Computed values

DFT-r2SCAN predicts that Ce1 N4 Rb2 U1 in P2/m has an elastic stiffness constant C44 of 23.1 GPa, an elastic stiffness constant C55 of 20.1 GPa, an elastic stiffness constant C66 of 45.6 GPa, an elastic stiffness constant C15 of 3.2 GPa, an elastic stiffness constant C25 of -4.3 GPa and an elastic stiffness constant C35 of -1.6 GPa.

r2SCAN+SOC gives LiPH2Se2 in C2/m an energy separation of the spin-split valence bands of 0.00 meV, a valence-band linear Rashba/Dresselhaus spin-splitting coefficient of 0.00 eV Å, an energy separation of the spin-split conduction bands of 0.00 meV and a spin-splitting coefficient α_CB of 0.00 eV Å.

DFT-r2SCAN predicts that Ba2 Np1 O5 in C2/c has an electron effective mass m_n* (density of states) of 7.8 mₑ, a CB effective density of states at room temperature of 5.4e+20 per cm³, an energy of the next same-spin conduction band above the lowest conduction band of 0.05 eV, an effective hole mass for density of states calculations of 36 mₑ, a valence-band effective DOS at room temperature of 5.5e+21 per cm³ and an energy separation to the next valence band of the same spin of 0.71 eV.

DFT-r2SCAN gives Fe2 Nb1 Pt9 in P4/mmm a calculated energy band gap of 0.00 eV.

DFT-r2SCAN gives La9YIn2 in P4/mmm an elastic stiffness constant C11 of 48.2 GPa, an elastic stiffness constant C12 of 21.3 GPa, an elastic stiffness constant C13 of 23.6 GPa, an elastic stiffness constant C33 of 52.7 GPa, an elastic stiffness constant C44 of 23.8 GPa and an elastic stiffness constant C66 of 25.0 GPa.

DFT-r2SCAN predicts that Cr1 Na1 Se2 in R3̄m (evaluated at temperature T = 300 K) has a κ_L along a in a single 100 nm grain of 7.3 W m⁻¹ K⁻¹, an intragranular κ_lat along the b axis (grain size 100 nm) of 7.3 W m⁻¹ K⁻¹ and an intragrain lattice thermal conductivity along c for a grain size of 100 nm of 2.5 W m⁻¹ K⁻¹.

DFT-HSE06 gives Rb3Al2GaBi3H3 in R3 a ΔH_f of -0.32 eV per atom.

r2SCAN and r2SCAN+rVV10 predicts that Ag1 B1 S2 in C2/c (remark: has imaginary modes) has an electronic dielectric constant of 5.93, a refractive index n of 2.44, a linear birefringence of 0.261, a reflectance in the transparent region below the gap of 0.175, an electronic polarizability of 10.9 Å³ per formula unit and a max. polar LO freq. of 723 cm^-1.

r2SCAN+rVV10 with HSE06 band edges gives interstitial H in Ba2 Hf1 S2 Se2 in I4/mmm (under the most favorable growth conditions for the defect) a defect formation energy at the valence band maximum (q = +1) of 0.03 eV and a defect formation energy at the valence band maximum (q = 0) of 1.43 eV.

HSE06+SOC predicts that electrons as charge carriers in Bi6 Ca1 O20 P4 in P1̄ has a maximum PF/τ at room temperature of 9.7 ×10¹⁰ W/(m K² s), a maximum PF/τ at 600 K of 13 ×10¹⁰ W/(m K² s) and a maximum PF/τ at 900 K of 13 ×10¹⁰ W/(m K² s).

r2SCAN+rVV10 with HSE06 band edges gives ceria(111) grown on bismuth oxyselenide (101) a valence band offset (CeO₂ relative to Bi₂O₂Se) of -2.40 eV.

PBEsol+SOC predicts that Al1 Hf1 Rh4 Zn2 in P4/mmm has a phonon energy ħω below which 50% of the resistivity ρ(77 K) arises of 15 meV.

rMS-RPBEl gives C15 PuNi₂ a ΔH_f of -0.39 eV per atom.

DFT-r2SCAN gives Au1 Ca2 Ge2 Si1 in Fmmm a real part of the relative permittivity at 633 nm of 14 and an imaginary part of the dielectric constant at a wavelength of 633 nm of 14.

r2SCAN+rVV10 shifted to the HSE06 gap gives Be1 I4 Zn1 in I222 a long-wavelength index of refraction of 2.01, an electronic dielectric constant of 4.03, a 589 nm refractive index of 2.07, a birefringence Δn at long wavelengths of 0.085, a birefringence at a wavelength of 589 nm of 0.094 and a constringence of 24.

r2SCAN+rVV10 predicts that Sr5BiP2 in I4/mcm has a rigidity modulus of 27.4 GPa, a Young's modulus of 65.8 GPa, a negative ratio of transverse to axial strain of 0.20, a ρ of 4.53 g/cm^3, a K of 36.4 GPa and a universal anisotropy factor A_U of 0.08.

r2SCAN+rVV10 with HSE06 band edges predicts that a Be self-interstitial in Be1 Te2 Zn1 in Pmn2₁ (remark: further charges may be stable) has a transition level ε(0/2-) measured from the VBM of 2.18 eV and a transition level ε(0/2-) measured down from the CBM of 0.39 eV.

r2SCAN+U predicts that Sr2MnSnO6 in Fm-3m has an electron effective mass m_n* (density of states) of 0.48 mₑ, a CB effective density of states at room temperature of 8.2e+18 per cm³, an energy of the next same-spin conduction band above the lowest conduction band of 0.69 eV, a m_h of 1.8 mₑ, an effective hole mass for density of states calculations of 3.6 mₑ and a valence-band effective DOS at room temperature of 1.7e+20 per cm³.

r2SCAN+rVV10 predicts that Cs6 H5 I1 in C2/m has a ΔH_f of -0.50 eV per atom.

DFT-r2SCAN predicts that Ir1 Ru1 in P6̄m2 has a calculated energy band gap of 0.00 eV.

r2SCAN+rVV10 gives Pt1 Ru1 Sc1 Zr1 in F4̄3m a ΔH_f of -0.91 eV per atom.

CHGNet 0.3.0 (machine-learned potential) predicts that calcium ferrite-type CaAl2O4 in Pnma (at 16 GPa) has a volume per atom of 9.0 A^3/atom. When CaAl2O4 (P21/c) at ambient pressure is measured, the volume is 12.76 Å³/atom (diffraction).

DD-RSH-CAM gives substitutional Ca on the Rb site in H5 Pd1 Rb3 in P4/mbm (site multiplicity 4, Wyckoff letter h, frac. coords 0.18 0.68 0.5) (remark: further charges may be stable) a transition level ε(1+/0) measured from the VBM of 4.32 eV, a donor ionization energy (1+/0) of 1.05 eV, an acceptor ionization energy (0/1-) of 4.65 eV and a transition level ε(0/1-) measured down from the CBM of 0.71 eV.

r2SCAN+rVV10 with HSE06 band edges gives interstitial Cu in trigonal Se in P3121 (in the growth that favours it most) an energy of defect formation with the Fermi level at the gap centre of 1.36 eV.

HSEsol+SOC predicts that the (100) surface of Ag2In3Sn2 in C2/m (8.3 Å film) (remark: doubtful) has a DOS within ~0.2 eV of E_F of 0.326 states/eV per atom.

DFT-HSE06 predicts that Fe1 O6 Sr2 Zn1 in Fm3̄m has a maximum absolute local magnetic moment on Fe (atomic-sphere integration) of 2.63 μB and a maximum absolute local magnetic moment on O (atomic-sphere integration) of 0.18 μB.

DFT-r2SCAN predicts that IrGaAl2 in Cmcm has a volume per atom of 16.1 A^3/atom.

DFT-r2SCAN predicts that Al1 Cu6 Zr1 in P4/mmm (fixed ZrNi₆Al cell) has a resistivity ρ at 300 K of 30.4 uOhm cm.

DFT-r2SCAN predicts that Na2 Nb1 S3 in P1̄ has a calculated energy band gap of 0.71 eV.

r2SCAN+U predicts that As1 Fe1 O4 in P3₁21 has an electron occupation of the 2p subshell per oxygen atom of 5.0 and a DOS-weighted average of E − E_VBM over occupied O 2p states of -2.29 eV.

DFT-r2SCAN predicts that Sc2S in P-3m1 (+3.6% uniaxial strain along [1-100]) has a mean ε_trans of -0.847 %.

DFT-r2SCAN predicts that CaMgZnF6 in P-31c (at 300 K) has a frequency below which phonons contribute 50% of κ_L in 100 nm grains of 77 cm^-1 and a frequency below which phonons contribute 90% of κ_L in 100 nm grains of 222 cm^-1.